{"formula": "Pt₂Si", "sg": "I4/mmm", "case": "+2% uniaxial strain along [110]", "xc": "r2SCAN meta-GGA", "average volume per atom [A^3/atom]": 16, "experimental value": "unstrained Pt2Si (I4/mmm): volume 15.49 Å³/atom (diffraction)"}
{"formula": "RhLa₃Sb", "sg": "Pnma", "xc": "r²SCAN+rVV10", "La 5d PDOS at EF (states/eV/La atom)": 0.98, "La 4f PDOS at EF (states/eV/La atom)": 0.095, "Rh 4d PDOS at EF (states/eV/Rh atom)": 0.15, "Sb 5s PDOS at EF (states/eV/Sb atom)": 0.013, "Sb 5p PDOS at EF (states/eV/Sb atom)": 0.13}
{"formula": "Hg₂Cd₂STe₃", "sg": "P3m1", "xc": "r2SCAN meta-GGA", "average volume per atom [A^3/atom]": 33}
{"formula": "GdPd2Al3", "sg": "P6/mmm", "xc": "r2SCAN meta-GGA", "volume-normalized absorption cross section of a small nanosphere in water (400–700 nm) [μm²/μm³]": 20, "volume-normalized absorption cross section of a small nanosphere in water (700–1350 nm) [μm²/μm³]": 8.4}
{"formula": "VAlO₄", "sg": "Pnc2", "xc": "r²SCAN + spin-orbit coupling", "hole-band spin splitting [meV]": 0.00, "conduction-band spin splitting [meV]": 23}
{"formula": "NaK₇O₄", "sg": "Imm2", "xc": "HSE06 hybrid DFT", "mean interatomic distance between sodium and its 3 nearest neighbouring atoms [Å]": 2.398}
{"formula": "AsSeS", "sg": "P21", "xc": "r²SCAN+rVV10", "mean force-constant self-term for As [N/m]": 163, "mean force-constant self-term for Se [N/m]": 126, "mean force-constant self-term for S [N/m]": 119}
{"formula": "Zn₃Pt₂Sr", "sg": "Cmcm", "xc": "OFR2", "remark": "doubtful: it includes the strain energy of another functional's geometry", "formation enthalpy [eV per atom]": -0.6}